Simulation summary

* cyclodecasulfur (S): r²SCAN+rVV10 cell volume per atom 25.4 Å3/atom; vs experiment: S (Fddd): volume 25.78 Å³/atom (diffraction)
* cubic perovskite TaKO3, uniaxially strained by +1% along [110]: PET-OMat-S (machine-learned potential) cell volume per atom 13.1 Å3/atom; vs experiment: unstrained TaKO3 (Pm-3m): volume 12.69 Å³/atom (298 K, diffraction)
* Sb2OS2 [P-1]: HSE06+D3 cell volume per atom 20.7 Å3/atom; vs experiment: volume 22.01 Å³/atom (diffraction)
* Al2In4P3As3 [P3m1, no. 156]: PET-OMAD-S (machine-learned potential) cell volume per atom 25.0 Å3/atom
* GaPd5I2 [I4/mmm, no. 139]: r2SCAN cell volume per atom 21.3 Å3/atom
* zinc-blende ZnO: Tersoff (force field) cell volume per atom 11.8 Å3/atom; vs experiment: ZnO (P63mc): volume 11.90 Å³/atom (293 K, diffraction)
* Mo7W5 [P2/m, no. 10]: r2SCAN cell volume per atom 15.7 Å3/atom
* Al2La6O [Fm-3m, no. 225], uniaxially strained by +0.75% along [110]: r²SCAN+SOC cell volume per atom 29.0 Å3/atom
* Co3Fe2Si [P-3m1, no. 164]: HSE06 cell volume per atom 11.3 Å3/atom
* PtScO4 [P-1, no. 2]: r2SCAN cell volume per atom 12.2 Å3/atom
* CuPt3La4 [Pmm2, no. 25]: r2SCAN cell volume per atom 25.3 Å3/atom
* Ti2S [P6_3/mmc, no. 194]: PBEsol cell volume per atom 15.5 Å3/atom; vs experiment: Ti2S (Pnnm): volume 14.72 Å³/atom (diffraction)